NiTi0.75Mn0.25O3 [R-3], statistically disordered mixed crystal by r2SCAN+U => cell volume per atom 10.0 A^3/atom
La24MnPdCu22Bi32 [I-4] by r2SCAN+rVV10 => cell volume per atom 25.4 A^3/atom
Ba2ZnO3 [Immm] by WC => cell volume per atom 17.3 A^3/atom [measured: Ba2ZnO3 (C2/c): volume 17.36 Å³/atom (diffraction)]
Ce3N4 (cerium nitride) [R-3m] by DFT (r2SCAN) => cell volume per atom 15.3 A^3/atom
Ta4VFe [C2/m] by SevenNet-0 (machine-learned potential) => cell volume per atom 16.2 A^3/atom
Ba2Cu3CmO6 [P4/mmm] by DFT (r2SCAN) => cell volume per atom 15.0 A^3/atom
Ca-Ag-Al compound Ca2Ag2Al [Immm] by HISS => cell volume per atom 24.7 A^3/atom
ordered Pt2CuIn0.5Ga0.5 [P4/mmm] by DFT (r2SCAN) => cell volume per atom 14.7 A^3/atom